Compound; Space group; System; Functional; Remark; Result; lab value
MgMnO4; C222_1; -; r²SCAN+U; -; "avg. Bader vol. (Mg) 4.7 Å^3; avg. Bader vol. (Mn) 7.3 Å^3; avg. Bader vol. (O) 14.9 Å^3"; -
MgO; Fm-3m; Au_{i} migration, rock-salt, charge state +1; HSE06 hybrid DFT; -; migration barrier in all three dimensions 0.38 eV; -
tetragonal YSi2 (001)/cubic SrO (100) interface; -; -; r²SCAN+rVV10 with HSE06 band edges; this method failed a lab check: a barrier's change between two metals on one substrate; "n-type Schottky barrier 2.14 eV; p-type Schottky barrier 2.63 eV"; -
IrZr; Cmcm; -; r2SCAN meta-GGA; -; ρλ along the worst axis 47.1 ×10⁻¹⁶ Ω m²; -
O6Sr2TeZn; C2/m; -; GW (G0W0@r²SCAN); -; calculated electronic band gap 4.1 eV; band gap 4.14 eV (powder, 298 K, diffuse reflectance)
CaIr4La5; C2/m; -; r2SCAN meta-GGA; -; K_0 72 GPa; -
Ag2TiF6; P42/mnm; Ga on Ti's site, in the growth that favours it most; r²SCAN with HSE06 band edges; further charges may be stable; "energy of formation for net charge 0 with the electron chemical potential at the VBM -0.06 eV; energy of formation for net charge -1 with the electron chemical potential at the VBM 1.71 eV"; -
MgCl2 on GeSe; -; -; r²SCAN+rVV10; -; "adhesion energy 11.7 meV/Å²; interlayer distance d 3.49 angstrom; interface dipole -0.137 eV"; -
CoHf3Rh2; P4/mmm; -; r2SCAN meta-GGA; -; "elastic constant C11 225 GPa; elastic constant C12 164 GPa; elastic constant C13 132 GPa; elastic constant C33 280 GPa; elastic constant C44 64.8 GPa; elastic constant C66 70.1 GPa"; -
InAl2P3; Cc; interstitial Al, in the growth that favours it most; r²SCAN with HSE06 band edges; further charges may be stable; "energy of formation for net charge +3 with the electron chemical potential at the VBM -0.03 eV; energy of formation for net charge +2 with the electron chemical potential at the VBM 1.17 eV; energy of formation for net charge +1 with the electron chemical potential at the VBM 2.76 eV; energy of formation for net charge 0 with the electron chemical potential at the VBM 5.03 eV"; -
Au2CaLa; Amm2; -; r2SCAN meta-GGA; -; "absorption cross section per particle volume (C_abs/V) for a small sphere immersed in water, 400 to 700 nm 34 μm²/μm³; absorption cross section per particle volume (C_abs/V) for a small sphere immersed in water, 700 to 1350 nm 5.7 μm²/μm³"; -
NiSc2Zn; P4/mmm; -; DFT (PBEsol); -; "D(E) averaged from about 0.4 eV below to about 0.4 eV above E_F 0.710 states/eV per atom; highest zone-center phonon frequency of the computed cell 251.1 cm⁻¹"; -
RhSrZn3; P4/nmm; Zn_{i} migration, path: the easiest that leads in all three directions; r²SCAN on a learned potential's paths; -; migration energy for three-dimensional diffusion 1.08 eV; -
GeIr3Y2; R-3m; -; r2SCAN meta-GGA; -; calculated energy gap including spin-orbit interaction 0.00 eV; -
CaMgTe2; R-3m; temperature: 300 K; r²SCAN+rVV10; -; "phonon frequency at which cumulative κ_lat reaches 50% of the total 52 cm⁻¹; phonon frequency at which cumulative κ_lat reaches 90% of the total 102 cm⁻¹"; -
AgPdRhO4; Imma; electrons; r²SCAN + SOC; The undoped crystal's own electrons and holes change the coefficient by 10 μV/K or more up to 10¹⁸ per cm³ at 300 K, up to 10¹⁹ at 600 K and up to 10²⁰ at 900 K, and the second set's often at heavier doping and lower temperature too. Those values hang on the gap, and on giving electrons and holes the same relaxation time. r2SCAN usually makes a gap too narrow. HSE06 gives these bands a gap of 1.21 eV; "Seebeck coefficient (1e+18 cm⁻³ doping, 600 K) -182 μV/K; Seebeck coefficient (1e+19 cm⁻³ doping, 600 K) -228 μV/K; Seebeck coefficient (1e+20 cm⁻³ doping, 600 K) -246 μV/K; Seebeck coefficient (1e+21 cm⁻³ doping, 600 K) -117 μV/K"; -
C6N9Nd; Cmcm; -; r2SCAN meta-GGA; -; "B/G 2.09; speed of sound (longitudinal) 4.67 km/s; transverse acoustic velocity 2.52 km/s; average elastic wave velocity v_m 2.81 km/s; characteristic Debye temperature Θ 343 K; minimum lattice contribution to the thermal conductivity 0.90 W/(m·K)"; -
Ba3Mo2O8; C2; -; r²SCAN+U and HSE06; -; maximum polar-mode LO frequency ω_LO 838 cm⁻¹; -
Al2Rh13; P-1; -; r2SCAN meta-GGA; -; "V_zz(Al) 0.53 ×10²¹ V/m²; EFG asymmetry parameter η at the Al site 0.64; magnitude of C_Q(Al) 1.86 MHz; Al NQR frequency ν_NQR (highest line) 0.523 MHz"; -
HgCdTe2; Cm; -; HSE06 + SOC; -; "σ/τ (undoped, 300 K) 0.00014 ×10¹⁸ per Ω m s; σ/τ (undoped, 600 K) 0.033 ×10¹⁸ per Ω m s; σ/τ (undoped, 900 K) 0.25 ×10¹⁸ per Ω m s"; -
Au2Pd2Zn; C2/m; -; r2SCAN meta-GGA; -; "palladium 4d density of states at the Fermi energy per eV per palladium atom 0.28; gold 5d density of states at the Fermi energy per eV per gold atom 0.085; zinc 3d density of states at the Fermi energy per eV per zinc atom 0.005"; -
MnH2S2; C2/m; -; r²SCAN+rVV10; -; ΔH_f -0.5 eV/atom; -
In3La3Y2; Immm; -; r2SCAN meta-GGA; -; "5d orbital population per La atom (occupied states) 2.2; band center ε_5d − E_F of occupied La states -1.49 eV; 4f orbital population per La atom (occupied states) 0.1; band center ε_4f − E_F of occupied La states -0.87 eV; 4d orbital population per Y atom (occupied states) 2.0; band center ε_4d − E_F of occupied Y states -0.94 eV"; -
LaCoCd5; P4/mmm; on the lattice of LaCoIn5; HSE06 hybrid DFT; doubtful: the cells may be in different spin or electronic states, so their differences needn't come from the stated change; min. optical phonon freq. at Γ (imag. as negative) -126.9 cm⁻¹; -